A15 Cr3Si: theory against experiment

Density
- calculated, DFT (PBEsol): 6.87 g/cm³
- calculated, DFT (PBE): 6.65 g/cm³
- calculated, r2SCAN meta-GGA: 6.799 g/cm³
- lab: 6.52 g/cm³ (A15, pycnometric)

Volume
- calculated, r2SCAN0: 14.81 Å³/atom
- calculated, DFT (PBEsol): 11.13 Å³/atom
- calculated, SevenNet-0 (machine-learned potential): 11.53 Å³/atom
- calculated, DFT (PBE): 11.49 Å³/atom
- calculated, vdW-DF3-opt2: 11.29 Å³/atom
- calculated, rVV10: 11.61 Å³/atom
- calculated, r2SCAN meta-GGA: 11.24 Å³/atom
- calculated, HSE06 hybrid DFT: 11.01 Å³/atom
- calculated, DFT-LDA: 10.87 Å³/atom
- calculated, PBE0: 14.53 Å³/atom
- calculated, r2SCANh: 14.15 Å³/atom
- calculated, AM05: 11.09 Å³/atom
- calculated, optB86b-vdW: 11.27 Å³/atom
- calculated, vdW-DF2: 12.04 Å³/atom
- lab: 11.81 Å³/atom (diffraction)

C11
- calculated, MS2: 541 GPa
- calculated, AM05: 524 GPa
- calculated, r2SCAN+D4: 411 GPa
- calculated, LAK: 273 GPa
- calculated, BLYP: 418 GPa
- calculated, optB88-vdW: 472 GPa
- calculated, DFT-LDA: 542 GPa
- calculated, RPBE: 459 GPa
- calculated, BEEF-vdW: 484 GPa
- calculated, revTPSS: 536 GPa
- calculated, PET-OMat-S (machine-learned potential): 436.2 GPa
- calculated, r2SCAN meta-GGA: 384 GPa
- calculated, DFT (PBEsol): 519 GPa
- calculated, DFT (PBE): 481 GPa
- lab: 416 GPa
- lab: 415.5 GPa (single crystal, ultrasonic wave speeds)

C44
- calculated, DFT-LDA: 158 GPa
- calculated, vdW-DF3-opt2: 144 GPa
- calculated, revPBE: 139 GPa
- calculated, optB86b-vdW: 144 GPa
- calculated, DFT (PBE): 143 GPa
- calculated, MS2: 146 GPa
- calculated, revTPSS: 155 GPa
- calculated, BEEF-vdW: 142 GPa
- calculated, RPBE: 138 GPa
- calculated, rVV10: 142 GPa
- calculated, DFT (PBEsol): 154 GPa
- calculated, OFR2: 154 GPa
- calculated, r2SCAN meta-GGA: 149 GPa
- calculated, PET-OMAD-S (machine-learned potential): 144.3 GPa
- lab: 129 GPa
- lab: 128.7 GPa (single crystal, ultrasonic wave speeds)

Thermal expansion at 300 K
- calculated, PET-OMAD-S (machine-learned potential): 6.72 10⁻⁶/K
- calculated, DFT (PBEsol): 6.325 10⁻⁶/K
- lab: 10.5 10⁻⁶/K (A15)

Poisson's ratio
- calculated, revPBE: 0.238
- calculated, DFT (PBE): 0.239
- calculated, DFT-LDA: 0.248
- calculated, revPBE+D3: 0.232
- calculated, PBE0: 0.201
- calculated, PET-OMAD-S (machine-learned potential): 0.236
- calculated, DFT (PBEsol): 0.242
- calculated, AM05: 0.238
- calculated, r2SCAN0: 0.221
- calculated, rVV10: 0.24
- calculated, r2SCAN meta-GGA: 0.1
- calculated, HSE06 hybrid DFT: 0.205
- calculated, HSE06+D3: 0.196
- calculated, vdW-DF2: 0.249
- lab: 0.286

Entropy at 300 K
- calculated, DFT (PBEsol): 78.52 J/(K mol Cr3Si)
- calculated, PET-OMAD-S (machine-learned potential): 78.2 J/(K mol Cr3Si)
- lab: 20.96 cal/(mol K) (standard entropy, 298 K)

Formation energy
- calculated, revTPSS: -0.388 eV/atom
- calculated, optB86b-vdW: -0.341 eV/atom
- calculated, HSE06 hybrid DFT: 0.442 eV/atom
- calculated, OFR2: -0.313 eV/atom
- calculated, MACE-MPA-0 (a learned potential that was trained on PBE), at its own relaxed structure and not DFT's: -0.328 eV/atom
- calculated, BLYP: -0.177 eV/atom
- calculated, r2SCAN meta-GGA: -0.161 eV/atom
- calculated, B3LYP: 0.05 eV/atom
- calculated, r2SCAN+D4: -0.194 eV/atom
- calculated, PBE0: -0.049 eV/atom
- calculated, DFT (PBEsol): -0.398 eV/atom
- calculated, DFT (PBE): -0.341 eV/atom
- calculated, DFT-LDA: -0.402 eV/atom
- calculated, mBEEF: -0.084 eV/atom
- lab: -30 kcal/mol, or -0.325 eV/atom (formation enthalpy, 298 K)

Band gap
- calculated, DFT (PBE): 0.00 eV
- calculated, rev-vdW-DF2: 0.00 eV
- calculated, r2SCAN+rVV10: 0.00 eV
- calculated, r2SCAN meta-GGA: 0.00 eV
- calculated, PBE+D3: 0.00 eV
- calculated, BLYP: 0.00 eV
- calculated, GW (G0W0 from PBE): 0.00 eV
- calculated, DFT (PBEsol): 0.00 eV
- calculated, DFT-LDA: 0.00 eV
- calculated, WC: 0.00 eV
- calculated, PBE0: 0.63 eV
- calculated, LDA (VWN): 0.00 eV
- calculated, HSE12s+SOC: 0.00 eV
- calculated, OFR2: 0.00 eV
- lab: 0 eV (A15, metallic, no gap)

Lattice constant a
- calculated, SCAN: 4.483 Å
- calculated, DFT (PBEsol): 4.465 Å
- calculated, revTPSS: 4.473 Å
- calculated, r2SCAN meta-GGA: 4.48 Å
- calculated, vdW-DF2: 4.584 Å
- calculated, r2SCAN+D4: 4.488 Å
- calculated, DFT (PBE): 4.512 Å
- calculated, DFT-LDA: 4.427 Å
- calculated, vdW-DF-cx: 4.475 Å
- calculated, BLYP: 4.565 Å
- calculated, vdW-DF3-opt2: 4.487 Å
- calculated, rev-vdW-DF2: 4.492 Å
- calculated, LAK: 4.67 Å
- calculated, optB86b-vdW: 4.49 Å
- lab: 4.55 Å (Cr3Si type (A15))
- lab: 4.56 Å (cubic)
- lab: 4.564 Å (A15, X-ray diffraction)